Calculated properties

Within r²SCAN, from the Fermi surface, BaLaNb2O6 (space group Fm-3m) is found to have an average plasma frequency ωp of 4.01 eV.
Within PBEsol, Mg2H2SnO5 (space group Imm2) is found to have a calculated minimum direct band gap of 2.292 eV.
Within r²SCAN+U, CrO (space group No. 84) is found to have a volume per atom of 11.1 Å³ per atom.
the sodium–oxygen complex in a film of Ga₁₅In₂₁N₃₆ of thickness 400 nm and dopant density 1×10¹⁷ cm⁻³ was studied in VASP (PBE+U), where its trap energy measured from the top of the valence band equals 0.8895 eV, its log10 of the Shockley–Read–Hall lifetime equals -9.04 s, its voltage under open-circuit conditions equals 0.925 V and its decimal logarithm of the dark-current density Jd equals -10.6 A/cm².
GeSi₇ (space group No. 35) (external pressure of 4.5 GPa) was studied in HSE06, where its calculated Eg equals 0.75 eV.
TaNi₆Al (space group No. 194) was studied in r²SCAN+rVV10, where its theoretical density equals 10.20 g cm⁻³, its E_hull (compound itself excluded from the hull) equals 57 meV atom⁻¹, its cohesive energy Ec equals 5.55 eV/atom and its N(EF) equals 0.15 per eV per atom.
NiMn(BO₃)₂ (space group No. 148) was studied in r²SCAN+U, where its theoretical density equals 4.49 g cm⁻³ and its E_hull (compound itself excluded from the hull) equals -2 meV atom⁻¹.
Sc₂InN₃ (space group No. 139) (uniaxial strain ε = +1.2% along [001]) was studied in PET-OMAD-S (machine-learned potential), where its volume per atom equals 11.7 Å³ per atom.
Within VASP (PBEsol with hybrid band edges), GaAs with 20% InAs, doped with 10^16.8 cm⁻³ Be and 10^19.7 cm⁻³ Se, grown at 900 °C with anion share 0.65 is found to have an acceptor energy level of 0.0191 eV, a base-10 logarithm of the compensating charge per cubic centimeter of 19.7 and a chemical potential excess over saturation of 0.183 eV.
Within PET-OMat-S+D3(BJ) (machine-learned potential), zinc-blende GaAs (space group F-43m) is found to have a volume per atom of 23.0 Å³ per atom. In experiments on it, the volume is 22.59 Å³/atom (diffraction).
cubic ZnSe (uniaxial strain ε = -2.4% along [001]) was studied in PBEsol, where its lowest optical phonon frequency at Γ (imaginary shown as negative) equals 211.5 1/cm, its directionally averaged lattice thermal conductivity κL at 300 K equals 20.33 W m-1 K-1, its κL (⊥ c, 300 K) equals 20.51 W m-1 K-1 and its isotropic average of the lattice thermal conductivity tensor at 300 K in the absence of isotopic disorder equals 21.42 W m-1 K-1. As measured, unstrained ZnSe (cubic, F-43m) has a thermal conductivity of 18 W/(m K) (single crystal).
BaMg₂(PO₄)₂ (space group No. 150) was studied in r2SCAN, where its theoretical density equals 3.14 g cm⁻³, its E_hull (compound itself excluded from the hull) equals 14 meV atom⁻¹ and its cohesive energy Ec equals 5.63 eV/atom.
Rb₅K₅Cd₃O₈ (space group No. 1) was studied in r2SCAN, where its calculated direct gap Eg^dir equals 1.70 eV.
Hf2ZrCN2 (space group P3m1) was studied in PBEsol, where its unit cell dimension a equals 3.228 Å, its cell length c equals 7.885 Å, its theoretical density equals 11.39 g cm⁻³ and its mean NN distance equals 2.252 Å.
Within r²SCAN+rVV10, Cs2Cu2TiSe4 (space group P42/mcm) is found to have a formation energy per atom of -1.15 eV/atom.
Within r²SCAN+rVV10, La₆TlIn (space group No. 225) is found to have a magnetic moment per atom of 0.23 μB/atom.
Within PBEsol+DMFT at 600 K with a fixed double counting, paramagnetic, ScNbMn₂Si₂ (space group No. 189) (double counting: fixed, kelvin: 600) is found to have a gap in the paramagnetic DMFT spectral function of 0.0 eV, a maximum single-axis long-lived local moment of the paramagnetic phase from DMFT of 2.1 μ_B and a maximum root-mean-square z component of the instantaneous local moment in DMFT of 2.76 μ_B.
Ca₂Cu₂In (space group No. 71) was studied in r2SCAN, where its theoretical density equals 4.80 g cm⁻³, its E_hull (compound itself excluded from the hull) equals 22 meV atom⁻¹, its cohesive energy Ec equals 3.17 eV/atom and its N(EF) equals 0.37 per eV per atom.
Ba2Co2O5 (space group Pba2) was studied in r²SCAN+U, where its theoretical density equals 5.40 g cm⁻³.
Zr2TcH6 (space group I4/mmm) was studied in PBEsol, where its theoretical density equals 6.56 g cm⁻³ and its N(EF) equals 0.25 per eV per atom.
Within r2SCAN, LiBS₂ (space group No. 122) is found to have a theoretical density of 2.30 g cm⁻³ and a cohesive energy Ec of 4.34 eV/atom.
Within PET-OMAD-S (machine-learned potential), Ta2VN3 (space group P-6m2) is found to have an elastic constant C44 of 193.6 GPa, an isotropic Poisson ratio (VRH) of 0.225, a polycrystalline longitudinal sound velocity of 6.873 km s⁻¹, a shear sound speed (polycrystalline) of 4.092 km s⁻¹ and an elastic Debye temperature θD of 627.0 K.
Within our DFT code (r²SCAN), MoS₂ grown at 1100 °C (anion share 0.85) with Nb at a doping level of 10^20.5 cm⁻³ is found to have a log10 of the hole concentration in cm⁻³ of 20.50, an acceptor energy level of 0.0980 eV, a log₁₀ solid solubility (cm⁻³) of 20.89 and a chemical potential excess over saturation of -0.293 eV.
Within r2SCAN, rock-salt TiC (space group No. 225) ((001)-plane biaxial strain: +0.8%) is found to have a ρλ product along [001] of 23.75 10⁻¹⁶ Ω m², a strain energy of 2.316 meV atom⁻¹ and a mean in-plane stress (negative in compression) of 4.529 GPa.
CdIn2Te4 (space group I4/m) was studied in r²SCAN+rVV10, where its magnetic moment per atom equals 0.00 μB/atom.
YTh₂SiN₅ (space group No. 33) was studied in G0W0 with the Bethe-Salpeter equation (from r²SCAN), where its calculated G0W0+BSE optical gap equals 2.82 eV, its lowest zero-momentum exciton energy EX (G0W0/BSE) equals 2.83 eV and its calculated excitonic binding energy entering the optical bandgap equals 0.16 eV.
In₂AlSb₂As (space group No. 119) was studied in PET-OMAD-S (machine-learned potential), where its formation energy per atom equals -0.12 eV/atom.
CaBiO2Cl (space group P4mm) was studied in r²SCAN+rVV10, where its volume per atom equals 20.9 Å³ per atom.
Co2(PO4)F (space group I41/amd) was studied in r²SCAN+rVV10, where its E_hull (compound itself excluded from the hull) equals 8 meV atom⁻¹.
NiScO₃ (space group No. 146) was studied in r²SCAN+U+rVV10, where its formation energy per atom equals -2.39 eV/atom.
InBN₂ (space group No. 115) was studied in PW91, where its hole effective mass (harmonic mean over directions) equals 0.318 mₑ.
Ga₅NSb₄ (space group No. 82) was studied in PET-MAD-S 1.6 (machine-learned potential), where its volume per atom equals 24.2 Å³ per atom.